compound, space group, system, method, remark, result, measured
Zr2PdPtGa2, "P-6m2, No. 187", -, r²SCAN, -, Zr-site Vzz -3.40 ×10²¹ V/m²; ηQ(Zr) 0.02; Zr quadrupolar coupling magnitude 14.5 MHz; highest Zr NQR frequency 4.34 MHz; Pd-site Vzz 10.7 ×10²¹ V/m²; ηQ(Pd) 0.01, -
ZrTiO4, "I4_1md, No. 109", -, r²SCAN shifted to the HSE06 gap, -, refractive index at 589 nm (E ⊥ c) 2.27; refractive index along the c axis at 589 nm 2.42, "ZrTiO4 (Pbcn): refractive index = 2.2 (film, at 500 nm)"
FeCoAl, "P3m1, No. 156", -, r²SCAN, -, formation enthalpy -0.3 eV atom⁻¹, -
4H-SiC, -, pair made of P substituting for C and As substituting for Si, HSE, As_Si–P_C(+2) can rearrange into a lower defect, binding energy of the complex for Fermi energy at the valence band edge (isolated defects minus complex) -0.52 eV; binding energy of the complex for Fermi energy at mid-gap (isolated defects minus complex) -0.52 eV, -
CuCd2AlS4, "I-4, No. 82", -, PET-OMAD-S (machine-learned potential), -, "elastic stiffness constant C44 34.29 GPa; Poisson's ratio (Voigt–Reuss–Hill average) 0.351; polycrystalline longitudinal elastic wave velocity vl 4.877 km s⁻¹; speed of sound (shear waves, polycrystal) 2.334 km s⁻¹; elastic-constant Debye temperature TD 282.9 K", -
Hf2NiGe2, "C2/m, No. 12", -, r²SCAN, -, shear modulus 82 GPa; E-modulus 210 GPa, -
Fe5Ge2, R-3m, (0001) surface, r²SCAN+rVV10, -, electron work function 4.2 eV, -
Bi2ScGaO6, "P2_1/c, No. 14", -, r²SCAN, -, bulk modulus K 176 GPa, -
SiH4, "I-43m, No. 217", under 1 GPa, r²SCAN, -, hole eff. mass (directional harmonic avg.) 1.113 m_0, -
amorphous Bi54La26Hf20 oxide, -, -, r²SCAN+rVV10, a learned potential made the glass; this method failed its lab check; its conductivities tend to be low, AF thermal conductivity at 600 K 0.630 W/(m·K), -
BaGe3, "I4/mmm, No. 139", -, MS-PBEl, -, theoretical energy band gap 0.0 eV, "band gap = 0 eV (a metal, no gap)"
CaNb2O6, "Pbam, No. 55", -, r²SCAN, -, formation enthalpy -3.1 eV atom⁻¹, CaNb2O6 (Pbcn): formation enthalpy = -2675.2 kJ/mol (298 K)
Cu6ScO8Cl, "Fm-3m, No. 225", -, r²SCAN, -, Cu-site Vzz -6.21 ×10²¹ V/m²; ηQ(Cu) 0.05; Cu quadrupolar coupling magnitude 33.0 MHz; highest Cu NQR frequency 16.5 MHz; Sc-site Vzz 0.63 ×10²¹ V/m²; ηQ(Sc) 0.05, -
Ti3Se2S4, "P3m1, No. 156", -, r²SCAN+rVV10, -, formation enthalpy -1.4 eV atom⁻¹, -
Ba2TiO4, P21/c, "C on O's site, site 4e at 0.14 0.68 0.64", r²SCAN with HSE06 band edges, further charges may be stable, unpaired electron count at charge +4 0.00; unpaired electron count at charge +1 1; unpaired electron count at charge 0 2; unpaired electron count at charge -1 1; unpaired electron count at charge -2 0.00, -
Y2Pd3Pt3, "Pmmm, No. 47", -, r²SCAN, -, Y-4d N(EF) per eV per Y atom 0.33; Pd-4d N(EF) per eV per Pd atom 0.40; Pt-5d N(EF) per eV per Pt atom 0.56, -
SbTe, "P-3m1, No. 164", -, r²SCAN+rVV10, -, DOS at EF 0.018 per eV per atom, -
As2Se3, P-3m1, electrons, HSE06+SOC, -, peak τ-scaled power factor σS²/τ at room temperature 13 ×10¹⁰ W/(m K² s), -
Co2Pd8Pt, C2/m, -, r²SCAN, -, magnetic moment per atom 0.6 μB/atom, -
Sr3La4O9, "R3, No. 146", -, r²SCAN+SOC, -, valence-band spin-splitting energy 5 meV; valence-band spin-splitting strength αv 0.10 eV Å; magnitude of the conduction-band spin splitting 0.00 meV, -
C6H14N8NiO2, P21/c, -, r²SCAN+rVV10, -, E_hull 271 meV atom⁻¹; cohesive energy (E_coh) 4.25 eV atom⁻¹; mass per unit volume 1.82 g cm⁻³, -
ScAlO3 perovskite, Pnma, -, fully quasi-harmonic phonons in HSE06 (with r²SCAN's k-mesh correction), -, directionally averaged coefficient of linear thermal expansion at room temperature from HSE06 within the full quasiharmonic approximation 7.5 ppm/K, "linear thermal expansion coefficient = 9 10⁻⁶/K (283 to 1373 K, high-temperature X-ray powder diffraction)"
KNa2Ag3Cl6, "C2/m, No. 12", -, r²SCAN+rVV10, -, mean K Bader volume 18.6 Å³; mean Na Bader volume 9.3 Å³; mean Ag Bader volume 19.8 Å³; mean Cl Bader volume 28.9 Å³, -
LiVS2, "P-3m1, No. 164", -, r²SCAN, -, "ωp 0.53 eV; Fermi velocity vF (rms) 1.38 ×10⁵ m/s; bulk resistivity × electron mean free path 262 ×10⁻¹⁶ Ω m²; ωp,min 0.38 eV; largest intraband plasma frequency 0.59 eV; ρλ along the most favorable axis 217 ×10⁻¹⁶ Ω m²", -
As9Se4S2, P-1, -, r²SCAN, -, theoretical energy band gap 0.0 eV, -
"β-Al0.5Ga1.5O3/β-Al1.25In0.5Ga0.25O3 heterojunction, (001) orientation, at the in-plane lattice constant of β-Al0.5Ga1.5O3", -, -, a dielectric-dependent hybrid+SOC, -, conduction-band offset (β-Al1.25In0.5Ga0.25O3 minus β-Al0.5Ga1.5O3) 0.039 eV; theoretical bandgap of β-Al0.5Ga1.5O3 5.547 eV; theoretical bandgap of β-Al1.25In0.5Ga0.25O3 5.603 eV, -
MgHg2ZnTe4, "P-4m2, No. 115", cell parameters taken from CdHg2ZnTe4, LDA, -, frequency of the lowest Γ-point optical mode (negative values denote imaginary frequencies) 24.33 cm^-1, -
W2Ti2Se3Te5, "P3m1, No. 156", -, rev-vdW-DF2, -, average volume per atom 24 Å^3/atom, -
Ti5CN4, R-3m, -, r²SCAN, -, average QTAIM charge of Ti 1.84 e; average QTAIM charge of C -1.91 e; average QTAIM charge of N -1.82 e, -
La2ReO5, "I4/m, No. 87", -, r²SCAN, -, theoretical Eg^dir 1.31 eV, -
Pt2Si contact to 6H-SiC(0001), -, -, r²SCAN, -, interfacial energy 1.47 J/m^2, -
HgGe3C2, "P3m1, No. 156", -, HSE, -, theoretical energy band gap 0.0 eV, -